First-principles data

[optB88-vdW] 3R-TaS2 [R3m], -1% biaxial strain in the (0001) plane: volume = 19 Å³/atom; vs experiment: unstrained TaS2 (Fmm2): volume 35.06 Å³/atom (diffraction)
[HSE06 + SOC] triclinic PdAu2F6 [P-1], p-type transport (remark: The holes are so heavy that they may hop rather than move in bands, which the calculation assumes): highest power factor over relaxation time (300 K) = 11 ×10¹⁰ W/(m K² s), highest power factor over relaxation time (600 K) = 11 ×10¹⁰ W/(m K² s), highest power factor over relaxation time (900 K) = 9.5 ×10¹⁰ W/(m K² s)
[r²SCAN] orthorhombic Sr2Ir2In [Immm]: width of hyperbolic range = 0.00 eV, mean interband ε2 from 800 to 2500 nm = 20
[r²SCAN+rVV10] amorphous Al0.53B0.4Si0.07Ox (remark: a learned potential made the glass): harmonic heat capacity (100 K) = 0.263 J/(g K), harmonic heat capacity (150 K) = 0.432 J/(g K), harmonic heat capacity (200 K) = 0.582 J/(g K), harmonic heat capacity (250 K) = 0.710 J/(g K), harmonic heat capacity (300 K) = 0.816 J/(g K), harmonic heat capacity (400 K) = 0.976 J/(g K)
[r²SCAN+U] trigonal LaMnCrO6 [P-31c]: magnetisation = 0.42 T
[HSE] orthorhombic DyIrAl2 [Cmcm], fixed DyNiAl2 cell: calculated band gap = 0.0 eV
[HSE] tetragonal BaCrNiAs2 [I-4m2], (100)-plane biaxial strain: +3.6% (remark: doubtful): net magnetic moment = 0.4 μB/atom
[r²SCAN] hexagonal HfTa2Nb3N6 [P-6m2], neutral carbon interstitial (C_i), 48-site supercell, all Δμ = 0 relative to the elemental phases: formation energy = 5.1 eV